crystal, space group, case, theory, remark, computed bandgap energy [eV], experiment
LiCu4Mg9BeAl5Te20, I-4, -, hybrid DFT (HSE06), -, 2.70, -
Na3Zn2P3, Imma, treated as non-magnetic, DFT (r2SCAN), -, 0.46, -
Cu4CrSe5, P2/m, -, r²SCAN+rVV10, -, 0.00, -
CdGa4As4S, Cm, -, r²SCANh, -, 1.49, -
ErMn2Ge2, I4/mmm, -, DFT (r2SCAN), 4f levels left out, 0.00, -
Zn3Ga2Al4Se12, C2, -, hybrid DFT (HSE06), -, 2.79, -
titanium monoarsenide (TiAs), P-6m2, -, r²SCAN+SOC, -, 0.00, "TiAs (P63/mmc): band gap 0 eV (metallic, no gap)"
Ba2AgZn3Sn4, P-4m2, -, DFT (r2SCAN), -, 0.00, -